| compound | symmetry | theory | result | lab value |
|---|---|---|---|---|
| KPbSb | P63mc | PET-MAD-S 1.6+D3(BJ) (machine-learned potential) | c44 17.35 GPa; Poisson's ratio (Voigt–Reuss–Hill average) 0.247; isotropic aggregate VP 2.701 km s⁻¹; isotropic aggregate VS 1.566 km s⁻¹; Debye temperature from elastic constants 155.3 K | - |
| hexagonal Sc₂N | P6₃mc | PET-OMat-S (machine-learned potential) | c44 20.26 GPa; Poisson's ratio (Voigt–Reuss–Hill average) 0.286; isotropic aggregate VP 6.557 km s⁻¹; isotropic aggregate VS 3.592 km s⁻¹; Debye temperature from elastic constants 471.1 K | - |
| tetragonal CaInAlTe₄ | P4/nbm | MACE-MPA-0 (machine-learned potential) | c44 13.45 GPa; highest Γ-point phonon frequency of the simulation cell 286.4 cm⁻¹; Poisson's ratio (Voigt–Reuss–Hill average) 0.287; isotropic aggregate VP 2.833 km s⁻¹; isotropic aggregate VS 1.548 km s⁻¹; Debye temperature from elastic constants 158.0 K | - |
| kotulskite (PdTe) | P6₃/mmc | MACE-MPA-0 (machine-learned potential) | c44 14.84 GPa; Poisson's ratio (Voigt–Reuss–Hill average) 0.415; isotropic aggregate VP 3.542 km s⁻¹; isotropic aggregate VS 1.349 km s⁻¹; Debye temperature from elastic constants 161.6 K | Debye temperature 213 K (NiAs-type hexagonal, single crystal, calorimetric, low-temperature specific heat) |
| B2 PdCu | Pm3̄m | PBEsol | c44 106.7 GPa; Poisson's ratio (Voigt–Reuss–Hill average) 0.370 | - |
| tetragonal Sb₂AlP₂As | I4/mmm | r2SCAN | c44 39.17 GPa; Poisson's ratio (Voigt–Reuss–Hill average) 0.221; isotropic aggregate VP 5.455 km s⁻¹; isotropic aggregate VS 3.264 km s⁻¹; Debye temperature from elastic constants 391.2 K | - |
| CdHg4Se2Te3 | I-4m2 | PBEsol | c44 19.54 GPa; Poisson's ratio (Voigt–Reuss–Hill average) 0.361; isotropic aggregate VP 2.910 km s⁻¹; isotropic aggregate VS 1.356 km s⁻¹; Debye temperature from elastic constants 142.8 K | - |
| cubic AuAgZnIn | F4̄3m | HSE12 | c44 36.54 GPa; Poisson's ratio (Voigt–Reuss–Hill average) 0.430 | - |
| tetragonal Ta₄Mo₅ | I4/mmm | PET-MAD-S 1.6 (machine-learned potential) | c44 75.08 GPa; Poisson's ratio (Voigt–Reuss–Hill average) 0.300; isotropic aggregate VP 4.549 km s⁻¹; isotropic aggregate VS 2.431 km s⁻¹; Debye temperature from elastic constants 316.4 K | - |
| tetragonal Al₆PAs₅ | P4̄m2 | PET-OMat-S (machine-learned potential) | c44 52.51 GPa; Poisson's ratio (Voigt–Reuss–Hill average) 0.255; empirically estimated Vickers hardness 6.167 GPa; isotropic aggregate VP 6.041 km s⁻¹; isotropic aggregate VS 3.464 km s⁻¹; Debye temperature from elastic constants 402.4 K | - |
| LuLi5F8 | I-4m2 | PBEsol | c44 36.33 GPa; Poisson's ratio (Voigt–Reuss–Hill average) 0.294; isotropic aggregate VP 5.383 km s⁻¹; isotropic aggregate VS 2.907 km s⁻¹; Debye temperature from elastic constants 452.3 K | - |
| rhombohedral LiAuH₂ | R3̄m | PBEsol+D3 | c44 27.66 GPa; Poisson's ratio (Voigt–Reuss–Hill average) 0.281; isotropic aggregate VP 3.144 km s⁻¹; isotropic aggregate VS 1.736 km s⁻¹; Debye temperature from elastic constants 272.3 K | - |
| tetragonal PtPd₃Ni₄ | I4/mmm | EAM (force field) | c44 84.63 GPa; Poisson's ratio (Voigt–Reuss–Hill average) 0.358; isotropic aggregate VP 4.473 km s⁻¹; isotropic aggregate VS 2.101 km s⁻¹; Debye temperature from elastic constants 300.1 K | - |
| trigonal WTaCo₈Al₂ | P3m1 | PET-OMat-S (machine-learned potential) | c44 59.15 GPa; Poisson's ratio (Voigt–Reuss–Hill average) 0.318; isotropic aggregate VP 5.444 km s⁻¹; isotropic aggregate VS 2.812 km s⁻¹; Debye temperature from elastic constants 408.1 K | - |
| CsLiHgS2 | I-4m2 | PET-MAD-S 1.6 (machine-learned potential) | c44 12.59 GPa; Poisson's ratio (Voigt–Reuss–Hill average) 0.251; isotropic aggregate VP 3.016 km s⁻¹; isotropic aggregate VS 1.740 km s⁻¹; Debye temperature from elastic constants 193.8 K | - |
| tetragonal Mn₄Pd₃Fe | P4/mmm | PET-OMat-S (machine-learned potential) | c44 78.41 GPa; Poisson's ratio (Voigt–Reuss–Hill average) 0.323; isotropic aggregate VP 4.486 km s⁻¹; isotropic aggregate VS 2.296 km s⁻¹; Debye temperature from elastic constants 315.9 K | - |
| tetragonal Rb₂PdH₄ | P4₂/mnm | BLYP | c44 3.52 GPa; Poisson's ratio (Voigt–Reuss–Hill average) 0.305; isotropic aggregate VP 2.457 km s⁻¹; isotropic aggregate VS 1.300 km s⁻¹; Debye temperature from elastic constants 152.2 K | - |
| tetragonal In₂CS | P4̄m2 | PET-OMat-S (machine-learned potential) | c44 44.32 GPa; Poisson's ratio (Voigt–Reuss–Hill average) 0.273; isotropic aggregate VP 4.860 km s⁻¹; isotropic aggregate VS 2.718 km s⁻¹; Debye temperature from elastic constants 324.8 K | - |
| hexagonal Ta₃NbN₄ | P6̄m2 | PET-MAD-S 1.6 (machine-learned potential) | c44 208.7 GPa; Poisson's ratio (Voigt–Reuss–Hill average) 0.180; isotropic aggregate VP 6.515 km s⁻¹; isotropic aggregate VS 4.071 km s⁻¹; Debye temperature from elastic constants 604.6 K | - |
| Ge4Te3Se | R3m | PET-OMAD-S (machine-learned potential) | c44 39.50 GPa; highest Γ-point phonon frequency of the simulation cell 155.9 cm⁻¹; formation energy referenced to the R3m phases of GeTe and GeSe 12.50 meV/atom; Poisson's ratio (Voigt–Reuss–Hill average) 0.244; isotropic aggregate VP 3.456 km s⁻¹; isotropic aggregate VS 2.012 km s⁻¹ | - |
| Ga5PAs3Sb | R3m | PBEsol | c44 35.85 GPa; Poisson's ratio (Voigt–Reuss–Hill average) 0.254; empirically estimated Vickers hardness 5.883 GPa; isotropic aggregate VP 4.778 km s⁻¹; isotropic aggregate VS 2.743 km s⁻¹; Debye temperature from elastic constants 317.6 K | - |
| tetragonal MgBeGe₂As₄ | I4̄ | MACE-MPA-0 (machine-learned potential) | c44 36.89 GPa; Poisson's ratio (Voigt–Reuss–Hill average) 0.310; isotropic aggregate VP 4.880 km s⁻¹; isotropic aggregate VS 2.561 km s⁻¹; Debye temperature from elastic constants 300.1 K | - |
| trigonal CdHgZnS₃ | P3m1 | MACE-MPA-0 (machine-learned potential) | c44 15.08 GPa; Poisson's ratio (Voigt–Reuss–Hill average) 0.349; isotropic aggregate VP 3.796 km s⁻¹; isotropic aggregate VS 1.829 km s⁻¹; Debye temperature from elastic constants 210.8 K | - |
| tetragonal HfTaO₄ | P4̄2₁m | PET-OMat-S (machine-learned potential) | c44 84.89 GPa; Poisson's ratio (Voigt–Reuss–Hill average) 0.330; isotropic aggregate VP 6.011 km s⁻¹; isotropic aggregate VS 3.025 km s⁻¹; Debye temperature from elastic constants 436.7 K | - |
| rhombohedral Co₃PtCu | R3m | SevenNet-0 (machine-learned potential) | c44 36.31 GPa; Poisson's ratio (Voigt–Reuss–Hill average) 0.373; isotropic aggregate VP 4.836 km s⁻¹; isotropic aggregate VS 2.177 km s⁻¹; Debye temperature from elastic constants 316.6 K | - |
| trigonal Mg₂SiO₄ | P3̄m1 | PBEsol | c44 78.05 GPa; Poisson's ratio (Voigt–Reuss–Hill average) 0.258; isotropic aggregate VP 8.139 km s⁻¹; isotropic aggregate VS 4.647 km s⁻¹; Debye temperature from elastic constants 702.5 K | Mg2SiO4 (Pnma): transverse speed of sound 5.02 km/s (at room temperature, from the shear modulus and density); Mg2SiO4 (forsterite, Pnma): longitudinal speed of sound 8.57 km/s (298 K, Voigt-Reuss-Hill average); Mg2SiO4 (olivine, Pnma): Poisson's ratio 0.24 (single crystal, 298 K, Hill average of single-crystal constants, resonance), Debye temperature 768 K (single crystal, calorimetric, low-temperature heat capacity) |
| cubic LiRhNiGa | F4̄3m | PBEsol | c44 92.03 GPa; Poisson's ratio (Voigt–Reuss–Hill average) 0.304; isotropic aggregate VP 5.498 km s⁻¹; isotropic aggregate VS 2.917 km s⁻¹; Debye temperature from elastic constants 423.8 K | - |
| KNaCdSnS4 | I-4 | PET-OMAD-S (machine-learned potential) | c44 13.75 GPa; Poisson's ratio (Voigt–Reuss–Hill average) 0.345; isotropic aggregate VP 3.460 km s⁻¹; isotropic aggregate VS 1.682 km s⁻¹; Debye temperature from elastic constants 188.9 K | - |
| hexagonal NiCu₂Sn₂ | P6̄m2 | PET-OMat-S (machine-learned potential) | c44 39.91 GPa; Poisson's ratio (Voigt–Reuss–Hill average) 0.311; isotropic aggregate VP 4.435 km s⁻¹; isotropic aggregate VS 2.323 km s⁻¹; Debye temperature from elastic constants 302.5 K | - |
| rhombohedral Cd₂Zn₂S₃Te | R3m | SG4 | c44 12.00 GPa; Poisson's ratio (Voigt–Reuss–Hill average) 0.366; isotropic aggregate VP 4.020 km s⁻¹; isotropic aggregate VS 1.848 km s⁻¹; Debye temperature from elastic constants 215.3 K | - |
| trigonal Y₂Pt₃NiAl₂ | P3m1 | PET-OMat-S (machine-learned potential) | c44 43.62 GPa; Poisson's ratio (Voigt–Reuss–Hill average) 0.323; isotropic aggregate VP 4.200 km s⁻¹; isotropic aggregate VS 2.147 km s⁻¹; Debye temperature from elastic constants 271.1 K | - |
| tetragonal Ti₄Fe₃Ir | P4/mmm | PET-OMat-S (machine-learned potential) | c44 75.10 GPa; Poisson's ratio (Voigt–Reuss–Hill average) 0.325; isotropic aggregate VP 5.773 km s⁻¹; isotropic aggregate VS 2.939 km s⁻¹; Debye temperature from elastic constants 412.0 K | - |